crystal & space group & theory & remark & formation enthalpy [eV atom⁻¹] & lab value \\
\hline
Sc3ZnGa3 & C2/m & DFT-r2SCAN & - & -0.63 & - \\
Au3Cs4As & Pmm2 & DFT-r2SCAN & - & -0.43 & - \\
Ti8C3N4 & C2/m & DFT-r2SCAN & - & -1.50 & - \\
PtLi2Na2O4 & C2/m & SevenNet-0 (machine-learned potential) & - & -1.38 & - \\
trisilver phosphate & P-43n & DFT-PBE & - & -1.04 & formation enthalpy = -988.31 kJ/mol \\
Hf6Al3CN2 & C2/m & optB88-vdW & doubtful: it includes the strain energy of another functional's geometry & -1.02 & - \\
B2 rhodium aluminide & - & revTPSS & - & -1.08 & formation enthalpy = -212.7 kJ/mol (powder, direct synthesis calorimetry) \\
Sc2CoPdC & P4/mmm & DFT-r2SCAN & - & -0.59 & - \\